First-principles data

- As2 O9 S2 (space group P2₁/c, no. 14), at 1 GPa: r2SCAN+D3(BJ) lattice constant a 6.628 Å, lattice constant b 6.491 Å, lattice constant c 15.93 Å, density 3.474 g/cm³, mean distance to the nearest neighbour 1.539 Å, shortest distance from O to its first shell of neighbours 1.432 Å
- WMnFeGa (space group P4222), at 15 GPa: r²SCAN lattice constant a 5.751 Å, lattice constant c 5.739 Å, density 12.75 g/cm³, mean distance to the nearest neighbour 2.479 Å, shortest distance from Mn to its first shell of neighbours 2.472 Å, longest distance from Mn to its first shell of neighbours 2.505 Å
- Ge1 Te2 Y3 (space group C2/m, no. 12), substitutional I impurity at the Te site (ITe) (site 1 of 3), sublattice concentration 1/12: r²SCAN lattice constant a 7.443 Å, lattice constant b 12.88 Å, lattice constant c 7.509 Å, mean distance from the doped site to its 6 nearest neighbours 3.171 Å, change in volume per atom 0.160 %
- chalcopyrite MgSiN₂ (space group I4̄2d, no. 122): GGA-PBEsol lattice constant a 4.609 Å, lattice constant c 7.994 Å, density 3.146 g/cm³, mean distance to the nearest neighbour 1.840 Å, shortest distance from Si to its first shell of neighbours 1.754 Å, longest distance from Si to its first shell of neighbours 1.754 Å; vs measured: MgSiN2 (Pna21): density 3140 kg/m³ (ceramic, 300 K)
- Co4 Mn3 Si1 (space group I4/mmm, no. 139): GGA-PBEsol lattice constant a 3.951 Å, lattice constant c 11.20 Å, density 8.145 g/cm³, mean distance to the nearest neighbour 2.414 Å
- ordered HgSe₀.₁₂₅Te₀.₈₇₅ (space group Pmm2, no. 25), under biaxial strain of +2.4% in the (001) plane: r²SCAN lattice constant a 4.734 Å, lattice constant b 9.475 Å, lattice constant c 12.57 Å, density 7.591 g/cm³, mean distance to the nearest neighbour 2.820 Å, shortest distance from Te to its first shell of neighbours 2.839 Å
- Al1 La2 O6 Y1 (space group R3̄, no. 148), substitutional Ca impurity at the Y site (CaY), sublattice concentration 1/4: r²SCAN lattice constant a 5.765 Å, lattice constant c 13.60 Å, mean distance from the doped site to its 6 nearest neighbours 2.265 Å, change in volume per atom 0.096 %
- Bi2 Na1 O6 Sc1 (space group R3, no. 146): r²SCAN lattice constant a 5.604 Å, lattice constant c 15.48 Å, density 6.885 g/cm³, mean distance to the nearest neighbour 2.134 Å
- Hg3 S2 Se1 (space group Cmc2₁, no. 36): GGA-PBEsol lattice constant a 12.65 Å, lattice constant b 7.300 Å, lattice constant c 6.881 Å, density 7.787 g/cm³, mean distance to the nearest neighbour 2.561 Å
- Pb3 Se4 Sn1 (space group R3̄m, no. 166): GGA-PBEsol lattice constant a 4.284 Å, lattice constant c 42.00 Å, density 7.881 g/cm³, mean distance to the nearest neighbour 3.021 Å
- Cs2 Ge3 Mg1 Se8 (space group P2₁2₁2₁, no. 19): HSE lattice constant a 7.773 Å, lattice constant b 13.781 Å, lattice constant c 17.927 Å; vs measured: a = 7.663, b = 12.724, c = 17.772 Å (293 K, diffraction, on the paper's own axes)
- zircon-type HfSiO₄, under biaxial strain of +2% in the (001) plane: r²SCAN lattice constant a 6.714 Å, lattice constant c 5.903 Å, density 6.755 g/cm³, mean distance to the nearest neighbour 1.719 Å, shortest distance from Hf to its first shell of neighbours 2.168 Å, longest distance from Hf to its first shell of neighbours 2.246 Å; vs measured: unstrained HfSiO4 (hafnon (zircon type), I41/amd): density 6.97 g/cm³; unstrained HfSiO4 (zircon, I41/amd): a = 6.572, c = 5.963 Å
- Ba2 O9 V3 (space group P2₁, no. 4), substitutional P impurity at the vanadium site (P_V) (site 1 of 3), sublattice concentration 1/6: r²SCAN lattice constant a 8.165 Å, lattice constant b 5.918 Å, lattice constant c 9.370 Å, mean distance from the doped site to its 4 nearest neighbours 1.551 Å, change in volume per atom -2.042 %
- Ge5Si2 (space group R3m), at 3 GPa: r²SCAN lattice constant a 3.915 Å, lattice constant c 67.07 Å, density 4.694 g/cm³, mean distance to the nearest neighbour 2.385 Å, shortest distance from Ge to its first shell of neighbours 2.369 Å, longest distance from Ge to its first shell of neighbours 2.429 Å
- Cd4Hg3Se3Te4 (space group Cm): r²SCAN lattice constant a 7.827 Å, lattice constant b 4.519 Å, lattice constant c 25.91 Å
- B1 Ni2 (space group I4/mcm, no. 140): RPBE lattice constant a 5.010 Å, lattice constant c 4.300 Å; vs measured: a = 4.991, c = 4.247 Å (XRD)